First-principles data

compound & symmetry & case & method & result & experimental value \\
\hline
W3Co & Pm-3n & - & PBEsol+DMFT & electronic specific heat coefficient 14.544 mJ/(mol K²) & - \\
Y$_2$V$_4$Al$_3$N$_3$ & C2/c & - & DFT (r2SCAN) & energy of cohesion 5.37 eV atom⁻¹; density of states at the Fermi level 0.45 per eV per atom; unrenormalized Sommerfeld coefficient γ$_0$ 12.6 mJ/(mol K²); theoretical density 5.02 g/cm³ & - \\
YCu2O4 & C2/c & - & DFT (r2SCAN) & vibrational entropy at 50 K 5.6 J/(mol K); vibrational entropy at 100 K 27.3 J/(mol K); vibrational entropy at 200 K 81.2 J/(mol K); vibrational entropy at 298 K 129.5 J/(mol K); vibrational entropy at 600 K 235.2 J/(mol K); vibrational entropy at 1000 K 320.6 J/(mol K) & - \\
AuSbSe & Pmn2$_1$ & - & r²SCAN+rVV10 & E$_{hull}$ 57 meV atom⁻¹; energy of cohesion 3.22 eV atom⁻¹; density of states at the Fermi level 0.19 per eV per atom; unrenormalized Sommerfeld coefficient γ$_0$ 1.32 mJ/(mol K²); theoretical density 8.59 g/cm³; formation energy with SOC -0.113 eV atom⁻¹ & - \\
CsSc$_{10}$Hf$_4$Te$_{24}$ & C2/m & element: Cs & a learned potential, harmonic, at constant volume, without any electrons' part, on a structure that the potential relaxed and DFT didn't & harmonic heat capacity at 298 K by a learned potential 940 J/(mol K) & - \\
YIr2Ga2 & I4/mmm & - & DFT (r2SCAN) & E$_{hull}$ 90 meV atom⁻¹; energy of cohesion 5.53 eV atom⁻¹; density of states at the Fermi level 0.63 per eV per atom; unrenormalized Sommerfeld coefficient γ$_0$ 7.35 mJ/(mol K²); theoretical density 11.25 g/cm³; formation energy with SOC -0.717 eV atom⁻¹ & - \\
hexagonal close-packed Ni & - & [1$\bar{1}$00], [11$\bar{2}$0] shear strain component = +1.5% & PBEsol+DMFT & electronic specific heat coefficient 28.11 mJ/(mol K²) & unstrained Ni (Fm-3m): Sommerfeld coefficient = 7.04 mJ/(mol K²) (from the low-temperature heat capacity) \\
Rb6IBr5 & C2/m & - & r²SCAN+rVV10 & constant-volume heat capacity (Cv, 50 K) 211 J/(mol K); constant-volume heat capacity (Cv, 100 K) 272 J/(mol K); constant-volume heat capacity (Cv, 200 K) 292 J/(mol K); constant-volume heat capacity (Cv, 298 K) 296 J/(mol K); constant-volume heat capacity (Cv, 600 K) 299 J/(mol K); constant-volume heat capacity (Cv, 1000 K) 299 J/(mol K) & - \\